HSE06 run on bismuth disulfide (space group No. 12) finished: computed band-gap energy = 1.69 eV; vs experiment: band gap 1.1 eV (monoclinic high-pressure phase, powder, UV-Vis-NIR spectroscopy)
r²SCAN run on CuPtO2 (space group No. 53) finished: 44 component of the elastic stiffness tensor in Voigt notation = 88.2 GPa, 55 component of the elastic stiffness tensor in Voigt notation = 46.2 GPa, 66 component of the elastic stiffness tensor in Voigt notation = 36.0 GPa
r²SCAN + SOC run on samarium nitride (space group No. 225), n-type conduction (remark: The undoped crystal's own electrons and holes change the coefficient by 10 μV/K or more up to 10¹⁸ per cm³ at 300 K, up to 10¹⁹ at 600 K and up to 10²⁰ at 900 K, and the second set's often at heavier doping and lower temperature too. Those values hang on the gap, and on giving electrons and holes the same relaxation time. r2SCAN usually makes a gap too narrow. In the DFT code and without spin-orbit coupling, HSE06 gives these bands a gap of 0.65 eV) finished: Seebeck coefficient S at T = 300 K and doping concentration 1e+18 cm⁻³ = -298 uV/K, Seebeck coefficient S at T = 300 K and doping concentration 1e+19 cm⁻³ = -187 uV/K, Seebeck coefficient S at T = 300 K and doping concentration 1e+20 cm⁻³ = -63 uV/K
r²SCAN+U run on Np(SeO3)2 (space group P21/c) finished: magnetic moment per atom = 0.33 μ_B/atom
HSE06 run on m-zirconium dioxide, complex formed by aluminum substituting for zirconium and yttrium substituting for zirconium (Al_Zr–Y_Zr) (remark: the host may rearrange around Al_Zr–Y_Zr(0); the host may rearrange around Al_Zr(+1); the host may rearrange around Y_Zr(+1)) finished: Eb for Fermi level at the host's own trapped hole's level (energy cost of separating the pair) = 1.26 eV
r²SCAN shifted to the HSE06 gap run on LaGeO3Cl (space group No. 12) finished: static index of refraction (electronic only) = 1.87, electronic contribution to the dielectric constant = 3.51, refractive index at a wavelength of 589 nm = 1.90, birefringence Δn at long wavelengths = 0.038, 589 nm birefringence = 0.041, Abbe number (νd) = 46
r²SCAN+U run on BiMn3(BO3)4 (space group No. 5), at 600 K finished: a-axis lattice thermal conductivity of a single 100 nm grain = 2.5 W m⁻¹ K⁻¹, κL ∥ b (within one 100 nm grain) = 3.0 W m⁻¹ K⁻¹, grain-interior phonon thermal conductivity parallel to c at 100 nm grain size = 1.5 W m⁻¹ K⁻¹
r²SCAN run on C15 ZrMo2 (space group Fd-3m) finished: (1/ρ)(dρ/dT) at 300 K = 0.37 % per K, ρ(77 K) = 1.7 μΩ cm, lowest 8 nm nanowire resistivity among the three axes at 300 K = 29 μΩ cm, electronic mean free path λ at T = 300 K weighted by contribution to the current = 10 nm, τ_Drude (300 K) = 15 fs, electronic thermal conductivity LσT at 300 K (Wiedemann–Franz) = 56 W m⁻¹ K⁻¹